DFT results

In experiments on NaBr (Fm-3m), the linear thermal expansion coefficient is 42 10⁻⁶/K (300 K), the Grüneisen parameter is 1.697 (rock salt, 298 K), the heat capacity is 51.38 J/(mol K) (298 K) and the standard entropy is 87 J/(mol K) (cubic, 298 K). When B1 NaBr is calculated with PBEsol, the mean linear thermal expansion coefficient at 300 K is 38.16 10⁻⁶/K, the mean Grüneisen parameter at 300 K is 1.634, the heat capacity at constant pressure at 300 K is 51.26 J/(mol K) and the entropy at 298.15 K is 85.60 J/(mol K).

In the lab, TiN (Fm-3m) shows a linear thermal expansion coefficient of 9.4 10⁻⁶/K (B1-NaCl), a heat capacity of 37.07 J/(mol K) (rock-salt, 298 K) and a standard entropy of 7.24 cal/(mol K) (S(298.15 K) - S(0 K)). When rock-salt TiN in Fm-3m is calculated with PET-OMAD-S (machine-learned potential), the mean linear thermal expansion coefficient at 300 K is 5.679 10⁻⁶/K, the mean Grüneisen parameter at 300 K is 1.476, the heat capacity at constant pressure at 300 K is 36.76 J/(mol K) and the entropy at 298.15 K is 30.28 J/(mol K).

As measured, BaWO4 (I41/a) has a linear thermal expansion coefficient of 35.11 10⁻⁶/K (single crystal, along c, 303.15 to 1423.15 K, dilatometry), a heat capacity of 133.8 J/(mol K) (298 K) and a standard entropy of 154.1 J/(mol K) (298 K). When scheelite-type BaWO$_{4}$ is calculated with PET-OMAD-S (machine-learned potential), the mean linear thermal expansion coefficient at 300 K is 12.24 10⁻⁶/K, the mean Grüneisen parameter at 300 K is 1.115, the heat capacity at constant pressure at 300 K is 118.68 J/(mol K) and the entropy at 298.15 K is 158.10 J/(mol K).

We ran PET-OMAD-S (machine-learned potential) on Ge1 Hf1 O4 in I4$_{1}$md, No. 109 and found that its mean linear thermal expansion coefficient at 300 K is 5.204 10⁻⁶/K, its mean Grüneisen parameter at 300 K is 1.131, its heat capacity at constant pressure at 300 K is 113.28 J/(mol K) and its entropy at 298.15 K is 112.38 J/(mol K).

Experimentally, La2O2S (P-3m1) has a linear thermal expansion coefficient of 6 10⁻⁶/K (hexagonal, single crystal, along c). We ran PET-OMAD-S (machine-learned potential) on hexagonal La2O2S in P-3m1 and found that its mean linear thermal expansion coefficient at 300 K is 7.412 10⁻⁶/K, its mean Grüneisen parameter at 300 K is 1.042, its heat capacity at constant pressure at 300 K is 114.00 J/(mol K) and its entropy at 298.15 K is 147.85 J/(mol K).

Measurements on NaI (Fm-3m) find a linear thermal expansion coefficient of 48 10⁻⁶/K (NaCl type), a Grüneisen parameter of 1.71 (NaCl structure, from thermal data), a heat capacity of 52.1 J/(mol K) (298 K) and a standard entropy of 98.5 J/(mol K) (298 K). We ran PET-OMAD-S (machine-learned potential) on NaI in Fm-3m and found that its mean linear thermal expansion coefficient at 300 K is 43.95 10⁻⁶/K, its mean Grüneisen parameter at 300 K is 1.674, its heat capacity at constant pressure at 300 K is 52.24 J/(mol K) and its entropy at 298.15 K is 99.06 J/(mol K).

When Mo1 O8 Sr2 W1 in I$\bar{4}$, No. 82 is calculated with PET-OMAD-S (machine-learned potential), the mean linear thermal expansion coefficient at 300 K is 12.02 10⁻⁶/K, the mean Grüneisen parameter at 300 K is 1.115, the heat capacity at constant pressure at 300 K is 234.2 J/(mol K) and the entropy at 298.15 K is 282.1 J/(mol K).

When Cs3 F4 Rb1 in Pm$\bar{3}$m, No. 221 is calculated with PET-OMAD-S (machine-learned potential), the mean linear thermal expansion coefficient at 300 K is 37.52 10⁻⁶/K, the mean Grüneisen parameter at 300 K is 1.775, the heat capacity at constant pressure at 300 K is 205.84 J/(mol K) and the entropy at 298.15 K is 368.00 J/(mol K).

Experiment gives GaAs (F-43m) a linear thermal expansion coefficient of 5.9 10⁻⁶/K (zincblende, 300 K), a Grüneisen parameter of 0.72 (298 K), a heat capacity of 46.2 J/(mol K) (298.15 K, evaluated compilation) and a standard entropy of 64 J/(mol K). When zinc-blende GaAs in F-43m is calculated with PBEsol, the mean linear thermal expansion coefficient at 300 K is 6.193 10⁻⁶/K, the mean Grüneisen parameter at 300 K is 0.755, the heat capacity at constant pressure at 300 K is 46.70 J/(mol K) and the entropy at 298.15 K is 66.06 J/(mol K).

In experiments on CsF (Fm-3m), the linear thermal expansion coefficient is 32 10⁻⁶/K (298 K), the Grüneisen parameter is 1.49 (expansion), the heat capacity is 51.97 J/(mol K) (298 K) and the standard entropy is 92.8 J/(mol K) (298.15 K, evaluated compilation). When NaCl-type CsF is calculated with PBEsol, the mean linear thermal expansion coefficient at 300 K is 34.62 10⁻⁶/K, the mean Grüneisen parameter at 300 K is 1.769, the heat capacity at constant pressure at 300 K is 51.28 J/(mol K) and the entropy at 298.15 K is 92.44 J/(mol K).

We ran PBEsol on B6 Ti1 V2 in R$\bar{3}$m, No. 166 and found that its mean linear thermal expansion coefficient at 300 K is 5.226 10⁻⁶/K, its mean Grüneisen parameter at 300 K is 1.417, its heat capacity at constant pressure at 300 K is 135.18 J/(mol K) and its entropy at 298.15 K is 88.650 J/(mol K).

We ran PBEsol on L12 ScRh$_{3}$ and found that its mean linear thermal expansion coefficient at 300 K is 9.289 10⁻⁶/K, its mean Grüneisen parameter at 300 K is 2.145, its heat capacity at constant pressure at 300 K is 98.48 J/(mol K) and its entropy at 298.15 K is 131.32 J/(mol K).